DFT results

r²SCAN gives BaMnGe₂S₆ [#15] a nearest neighbours (Ge–S) of 2.18 Å, a nearest neighbours (Mn–S) of 2.55 Å and a nearest neighbours (Ba–S) of 3.16 Å.
HSE06 predicts that C10H14Br2ClN [P-1] has a calculated band gap of 4.69 eV.
LDA gives C2H2N6O4 [P21/c] (at 6 GPa) (remark: doubtful) a hole mass (harmonic mean over directions) of 5.482 m_e.
r2SCAN+rVV10 gives Ta₂NiSe₄S₂ [#12] a mean interband ε2 from 800 to 2500 nm of 6.0.
r²SCAN gives manganese on the cobalt site (Mn_Co) in L12 TaCo₃ [#221] (1 in every 24 substituted) a density of states within about 0.4 eV of the Fermi level of 0.677 states/eV per atom, a spin polarisation near the Fermi level of -83.21 %, a net spin moment of the cell of 16.56 μB and a largest spin moment on one atom of 3.030 μB.
r²SCAN predicts that Ca₃PdPt₂ [#65] has a permittivity at 633 nm (ε1) of -14 and a permittivity at 633 nm (ε2) of 12.
r²SCAN gives Y₂S₃ [#115] a density of 4.06 g/cm³, an energy above competing phases of 52 meV/atom and a cohesive energy of 5.78 eV/atom. Experiment gives Y2S3 (P21/m) a cohesive energy of 5.91 eV per atom (heats of formation). Experiment gives Y2S3 (monoclinic, P21/m) a density of 3.87 g/cm³ (theoretical density).
r2SCAN-L gives ordered MgS₀.₂Se₀.₈ [#71] (at p = 6 GPa) a volume of 18.2 Å³/atom.
HSE06+SOC gives electron transport in Ba₄Au₂AsP [#10] a Seebeck coefficient at 600 K (doping 1e+18 per cm³) of -541 μV/K, a Seebeck coefficient at 600 K (doping 1e+19 per cm³) of -346 μV/K, a Seebeck coefficient at 600 K (doping 1e+20 per cm³) of -166 μV/K and a Seebeck coefficient at 600 K (doping 1e+21 per cm³) of -54 μV/K.
r²SCAN gives BaAg₆O₄ [#52] a volume of 17.5 Å³/atom. When it is measured, the volume is 17.40 Å³/atom (diffraction).
r²SCAN predicts that AuTeO₄ [#12] has a gap slope with pressure of 39.3 meV/GPa, a calculated gap slope with log volume of -4.12 eV, a calculated least direct gap slope with log volume of -3.95 eV and a hydrostatic bulk modulus of 105 GPa.
r²SCAN gives beta-NaFeO2-type MgSiN₂ a vibrational free energy (50 K) of 99 meV/atom, a vibrational free energy (100 K) of 98 meV/atom, a vibrational free energy (200 K) of 95 meV/atom, a vibrational free energy (298 K) of 86 meV/atom, a vibrational free energy (600 K) of 31 meV/atom and a vibrational free energy (1000 K) of -94 meV/atom.
r2SCAN+D3(BJ) gives AsAt3 [R-3] a lowest optical phonon at the zone centre (negative if imaginary) of 32.61 cm⁻¹.
r²SCAN gives CrRh₅Pd₂ [#139] a width of hyperbolic range of 0.00 eV and a mean interband ε2 from 800 to 2500 nm of 80.
PBEsol gives a neutral rhodium-on-scandium antisite defect (Rh_Sc) (14-fold site) in Sc₆RhTe₂ [#157] (cell size N_atoms = 27) a density of states within about 0.4 eV of the Fermi level of 0.944 states/eV per atom.
r²SCAN predicts that YB₄ [#127] (calculated at 300 K) has a cubic forces at classical thermal displacements percent of harmonic of 13, a four phonon percent of heat carrying phonons scattering of 3 and a tunnelling percent of conductivity of 1.
r2SCAN+U+rVV10 gives Ni(NO3)2·2H2O [P21/c] a shear modulus of 21.4 GPa, a Young's modulus of 52.9 GPa, a Poisson ratio of 0.24, a density of 2.68 g/cm³, a hydrostatic bulk modulus of 33.0 GPa and a universal anisotropy index of 0.58.
r²SCAN gives YPd2Si [Pnma] a phonon energy below which half of the resistivity at 77 K lies of 11 meV.
r2SCAN+rVV10 gives Rb₃Ca₂MgCl₉ [#164] an energy above hull of 12 meV/atom, a cohesive energy of 3.89 eV/atom and a density of 2.67 g/cm³.
r²SCAN predicts that Ag₇Zn₂Al₃ [#10] has a width of hyperbolic range of 0.00 eV and a mean interband ε2 from 800 to 2500 nm of 52.
r2SCAN shifted to the HSE06 gap predicts that monoclinic CsHSO₄ has a refractive index at 589 nm (at 5° from a) of 1.53, a refractive index at 589 nm (nearly perpendicular to the ab plane) of 1.54 and a refractive index at 589 nm (along b) of 1.55.
r2SCAN+U gives SrNi(CO₃)₂ [#148] a bulk modulus of 99 GPa.
r²SCAN gives ZrTi2Ni9 [R-3m] a plasma energy of 2.0 eV, a root mean square Fermi speed of 0.27 ×10⁶ m/s, a states of both spins at Fermi level of 0.24 per eV per atom, an electron phonon coupling lambda of 0.08, a transport electron phonon coupling of 0.09 and a phonon energy below which half of the transport coupling lies of 25 meV.
r²SCAN gives ScZrZn [#107] a field gradient Vzz (Sc) of -0.83 ×10²¹ V/m², a field gradient's asymmetry (Sc) of 0.00, a quadrupole coupling size (Sc) of 4.44 MHz, a highest NQR line (Sc) of 0.951 MHz, a field gradient Vzz (Zr) of 0.71 ×10²¹ V/m² and a field gradient's asymmetry (Zr) of 0.00.